## hexagonal yttrium cobalt phosphide (Y2Co12P7) (space group P-6, #174)
r²SCAN results
net magnetic moment μ: 0.44 μB/atom
measured: saturation moment per atom = 0.1762 μB (powder, 1.4 K, pulsed-field magnetisation up to 56 T)

## NaMnCl3 (space group R-3)
revM11 results
net magnetic moment μ: 1.00 μB/atom

## NbMnCoPt (space group Pmmm)
PBEsol+SOC results
net magnetic moment μ: 0.41 μB/atom

## tetragonal silver indium aluminum selenide (Ag2InAlSe4) (space group I-4, #82)
HSE06+D3 results
net magnetic moment μ: 0.00 μB/atom

## Ni4TiGeO8 (space group R3m)
HSE06 results
net magnetic moment μ: 0.00 μB/atom

## orthorhombic HgO4S (space group Pmn21, #31)
r²SCAN+D4 results
net magnetic moment μ: 0.00 μB/atom

## monoclinic CP2Sr2Y2 (space group C2/m, #12)
r²SCAN results
remark: the magnetic order is undecided
net magnetic moment μ: 0.06 μB/atom

## trigonal magnesium zinc arsenide (Mg2ZnAs2) (space group P3m1, #156)
r²SCAN+rVV10 results
net magnetic moment μ: 0.00 μB/atom

## rhombohedral Mg5Sb2Si (space group R-3m, #166)
r²SCAN+rVV10 results
net magnetic moment μ: 0.00 μB/atom

## hexagonal NSiTi2 (space group P63/mmc, #194)
r²SCANh results
net magnetic moment μ: 0.00 μB/atom

## monoclinic bismuth osmium oxide (BiOsO4) (space group P21/c, #14)
HSE06 results
net magnetic moment μ: 0.00 μB/atom

## tetragonal strontium tantalum oxide (Sr2Ta8O11) (space group I4/mmm, #139)
r²SCAN results
net magnetic moment μ: 0.00 μB/atom